According to PET-OMAD-S (machine-learned potential), Zn2Sn2HgTe5 (space group P1) (remark: without LO-TO splitting) has a highest-frequency Γ mode without LO–TO splitting of 189 cm^-1.

At the SevenNet-0 (machine-learned potential) level, IrPdO4 (space group Cmmm) ((001) in-plane biaxial strain of +0.75%) (remark: without LO-TO splitting) shows a highest-frequency Γ mode without LO–TO splitting of 642 cm^-1.

At the PET-OMAD-S (machine-learned potential) level, SnGe5Se5Te (space group P3m1) (under 1 GPa) (remark: without LO-TO splitting) shows a highest-frequency Γ mode without LO–TO splitting of 194 cm^-1.

According to MACE-MPA-0 (machine-learned potential), Ni2CoCuSn4 (space group P-3m1) (remark: without LO-TO splitting) has a highest-frequency Γ mode without LO–TO splitting of 217 cm^-1.

At the PET-OMat-S (machine-learned potential) level, Zr2FeGaC (space group P4/mmm) (remark: not the ground state; without LO-TO splitting) shows a highest-frequency Γ mode without LO–TO splitting of 685 cm^-1.

According to PBEsol, ZrSiC2 (space group P3m1) (at 5 GPa) (remark: without LO-TO splitting) has a highest-frequency Γ mode without LO–TO splitting of 790 cm^-1.

According to r2SCAN+D3(BJ)-ATM, Cs2SbOF5 (space group I4mm) (remark: without LO-TO splitting) has a highest-frequency Γ mode without LO–TO splitting of 796 cm^-1.

According to PET-MAD-S 1.6 (machine-learned potential), SnHg4Se2Te3 (space group Cm) (remark: without LO-TO splitting) has a highest-frequency Γ mode without LO–TO splitting of 179 cm^-1.

At the r2SCAN+U level, TmFeO3 (space group Pnma) (remark: without LO-TO splitting) shows a highest-frequency Γ mode without LO–TO splitting of 655 cm^-1.

According to PET-OMat-S (machine-learned potential), Al2Ga2Sb3As (space group P3m1) (remark: without LO-TO splitting) has a highest-frequency Γ mode without LO–TO splitting of 317 cm^-1.

According to r2SCAN+rVV10, ZnPt3O8 (space group R-3m) (remark: without LO-TO splitting) has a highest-frequency Γ mode without LO–TO splitting of 618 cm^-1.

According to PBEsol, wurtzite AlAs (space group P63mc) (at 2 GPa) (remark: without LO-TO splitting) has a highest-frequency Γ mode without LO–TO splitting of 368 cm^-1. As measured, AlAs (zinc blende, F-43m) at ambient pressure has a highest zone-centre phonon of 363 cm⁻¹ (Raman).

At the HSE06 level, TlSbTe2 (space group R3m) (remark: without LO-TO splitting) shows a highest-frequency Γ mode without LO–TO splitting of 149 cm^-1.

According to MACE-MPA-0 (machine-learned potential), Sc5Ag4Cd (space group P4/mmm) (remark: without LO-TO splitting) has a highest-frequency Γ mode without LO–TO splitting of 178 cm^-1.

According to PET-MAD-S 1.6+D3(BJ) (machine-learned potential), ScInN2 (space group R3m) (-1.5% biaxial strain in the (0001) plane) (remark: without LO-TO splitting) has a highest-frequency Γ mode without LO–TO splitting of 598 cm^-1.

According to r2SCAN+U, CaNi(CO3)2 (space group R-3) (remark: without LO-TO splitting) has a highest-frequency Γ mode without LO–TO splitting of 1437 cm^-1.

At the PET-OMat-S (machine-learned potential) level, Ti3PtZn2 (space group P-3m1) (remark: without LO-TO splitting) shows a highest-frequency Γ mode without LO–TO splitting of 262 cm^-1.

According to r2SCAN, Sc2In4O9 (space group P-3c1) (remark: without LO-TO splitting) has a highest-frequency Γ mode without LO–TO splitting of 643 cm^-1.

At the r2SCAN level, cubic LaGaO3 (remark: without LO-TO splitting) shows a highest-frequency Γ mode without LO–TO splitting of 656 cm^-1.

At the PBEsol level, B3N2P (space group Imm2) (-0.5% biaxial strain in the (100) plane) (remark: without LO-TO splitting) shows a highest-frequency Γ mode without LO–TO splitting of 1007 cm^-1.

According to PBEsol, Ca3WO6 (space group P21/c) (+2.25% shear strain between [100] and [010]) (remark: without LO-TO splitting) has a highest-frequency Γ mode without LO–TO splitting of 800 cm^-1. Experiment gives unstrained Ca3WO6 (P21/c) a highest zone-centre phonon of 810 cm⁻¹ (polycrystal, Raman).

According to r2SCAN+U, Na5Mn3Sb2O10 (space group P1) (remark: without LO-TO splitting) has a highest-frequency Γ mode without LO–TO splitting of 616 cm^-1.

According to PBEsol, Ba2AuP (space group R-3m) (remark: without LO-TO splitting) has a highest-frequency Γ mode without LO–TO splitting of 193 cm^-1.

According to HISS, MnIn (space group Pm-3m) (remark: not the ground state; without LO-TO splitting) has a highest-frequency Γ mode without LO–TO splitting of 143 cm^-1.

At the PBEsol level, Sr2Sb2O2S3 (space group C2/m) ((001) in-plane biaxial strain of -1.2%) (remark: without LO-TO splitting) shows a highest-frequency Γ mode without LO–TO splitting of 625 cm^-1.

At the r2SCAN level, Si3C (space group P-4m2) (remark: without LO-TO splitting) shows a highest-frequency Γ mode without LO–TO splitting of 630 cm^-1.

According to r2SCAN+rVV10, hexagonal GeSb4Te7 (under uniaxial strain of -0.75% in the [11-20] direction) (remark: without LO-TO splitting) has a highest-frequency Γ mode without LO–TO splitting of 176 cm^-1.

At the r2SCAN+U level, NiNbSbO6 (space group P-421m) (remark: without LO-TO splitting) shows a highest-frequency Γ mode without LO–TO splitting of 878 cm^-1.

According to PET-OMat-S (machine-learned potential), SrTiF5 (space group C2/c) (at 1.5 GPa) (remark: without LO-TO splitting) has a highest-frequency Γ mode without LO–TO splitting of 573 cm^-1.

At the PET-MAD-S 1.6+D3(BJ) (machine-learned potential) level, Ti3N4 (space group Pnma) (remark: without LO-TO splitting) shows a highest-frequency Γ mode without LO–TO splitting of 817 cm^-1.

At the PET-OMat-S (machine-learned potential) level, NbMoSi2 (space group P3m1) (remark: without LO-TO splitting) shows a highest-frequency Γ mode without LO–TO splitting of 436 cm^-1.

According to LC-ωPBE+SOC, MgGeP2 (space group I-42d) (strained +1.5% in shear between [100] and [001]) (remark: without LO-TO splitting) has a highest-frequency Γ mode without LO–TO splitting of 434 cm^-1.